We ran r2SCAN+rVV10 on C3H4LiN7O (P-1) and found that its highest phonon frequency is 3253 cm-1, its highest longitudinal phonon frequency at gamma is 3253 cm-1, its mean phonon frequency is 961 cm-1, its Debye temperature of the mean phonon frequency is 1844 K, its widest phonon gap is 1382 cm-1 and its zero point energy is 178.7 meV/atom. When LaMoO4 (C2/c) is calculated with r2SCAN+U, the highest phonon frequency is 807 cm-1, the highest longitudinal phonon frequency at gamma is 805 cm-1, the mean phonon frequency is 334 cm-1, the Debye temperature of the mean phonon frequency is 641 K, the widest phonon gap is 76 cm-1 and the zero point energy is 62.1 meV/atom. We ran DFT-r2SCAN on Na4SnS4 (P-421c) and found that its highest phonon frequency is 369 cm-1, its highest longitudinal phonon frequency at gamma is 369 cm-1, its mean phonon frequency is 178 cm-1, its Debye temperature of the mean phonon frequency is 341 K, its widest phonon gap is 67 cm-1 and its zero point energy is 33.0 meV/atom. When Tl4SnTe3 (I4/mcm) is calculated with r2SCAN+rVV10 (remark: has imaginary modes; may be too low, without LO-TO splitting), the highest phonon frequency is 117 cm-1. We ran DFT-r2SCAN on Sr3GeO5 (P4/ncc) and found that its highest phonon frequency is 805 cm-1, its highest longitudinal phonon frequency at gamma is 805 cm-1, its mean phonon frequency is 293 cm-1, its Debye temperature of the mean phonon frequency is 563 K, its widest phonon gap is 269 cm-1 and its zero point energy is 54.6 meV/atom. We ran r2SCAN+rVV10 on C10H22MgO2 (C2/c) and found that its highest phonon frequency is 3119 cm-1, its mean phonon frequency is 1283 cm-1, its Debye temperature of the mean phonon frequency is 2462 K, its widest phonon gap is 1363 cm-1, its zero point energy is 238.6 meV/atom and its isochoric specific heat at 298 K is 1.45 J/(g K). When MgCdSe2 (P3m1) is calculated with r2SCAN+rVV10, the highest phonon frequency is 317 cm-1, the highest longitudinal phonon frequency at gamma is 317 cm-1, the mean phonon frequency is 157 cm-1, the Debye temperature of the mean phonon frequency is 301 K, the widest phonon gap is 66 cm-1 and the zero point energy is 29.2 meV/atom. We ran r2SCAN+rVV10 on KZnSb (P63/mmc) and found that its highest phonon frequency is 229 cm-1, its highest longitudinal phonon frequency at gamma is 229 cm-1, its mean phonon frequency is 117 cm-1, its Debye temperature of the mean phonon frequency is 224 K, its widest phonon gap is 26 cm-1 and its zero point energy is 21.7 meV/atom. When K2Zn(SeO3)2 (R-3m) is calculated with DFT-r2SCAN, the highest phonon frequency is 826 cm-1, the highest longitudinal phonon frequency at gamma is 826 cm-1, the mean phonon frequency is 305 cm-1, the Debye temperature of the mean phonon frequency is 585 K, the widest phonon gap is 199 cm-1 and the zero point energy is 56.7 meV/atom. When Ba2GaBiO (P21/m) is calculated with r2SCAN+rVV10, the highest phonon frequency is 514 cm-1, the highest longitudinal phonon frequency at gamma is 514 cm-1, the mean phonon frequency is 139 cm-1, the Debye temperature of the mean phonon frequency is 266 K, the widest phonon gap is 140 cm-1 and the zero point energy is 25.8 meV/atom. When La3YS6 (R-3) is calculated with r2SCAN+rVV10, the highest phonon frequency is 339 cm-1, the highest longitudinal phonon frequency at gamma is 338 cm-1, the mean phonon frequency is 177 cm-1, the Debye temperature of the mean phonon frequency is 339 K, the widest phonon gap is 0 cm-1 and the zero point energy is 32.8 meV/atom. When SrMg2(PO4)2 (P-3) is calculated with DFT-r2SCAN, the highest phonon frequency is 1263 cm-1, the highest longitudinal phonon frequency at gamma is 1263 cm-1, the mean phonon frequency is 473 cm-1, the Debye temperature of the mean phonon frequency is 908 K, the widest phonon gap is 274 cm-1 and the zero point energy is 88.0 meV/atom. We ran DFT-r2SCAN on BaRh2P2 (I4/mmm) and found that its highest phonon frequency is 376 cm-1, its mean phonon frequency is 195 cm-1, its Debye temperature of the mean phonon frequency is 374 K, its widest phonon gap is 78 cm-1, its zero point energy is 36.2 meV/atom and its isochoric specific heat at 298 K is 0.282 J/(g K). As measured, it has a Debye temperature of 268 K (polycrystal, calorimetric, T^3 term of the specific heat). When Gd3AlVS7 (P63) is calculated with DFT-r2SCAN, the highest phonon frequency is 491 cm-1, the highest longitudinal phonon frequency at gamma is 490 cm-1, the mean phonon frequency is 214 cm-1, the Debye temperature of the mean phonon frequency is 411 K, the widest phonon gap is 70 cm-1 and the zero point energy is 39.9 meV/atom. When NiSiO3 (C2/c) is calculated with r2SCAN+U, the highest phonon frequency is 1127 cm-1, the highest longitudinal phonon frequency at gamma is 1127 cm-1, the mean phonon frequency is 473 cm-1, the Debye temperature of the mean phonon frequency is 907 K, the widest phonon gap is 101 cm-1 and the zero point energy is 88.0 meV/atom. When Pb2NdAl3O8 (Pn-3m) is calculated with DFT-r2SCAN, the highest phonon frequency is 980 cm-1, the mean phonon frequency is 372 cm-1, the Debye temperature of the mean phonon frequency is 713 K, the widest phonon gap is 117 cm-1, the zero point energy is 69.1 meV/atom and the isochoric specific heat at 298 K is 0.340 J/(g K).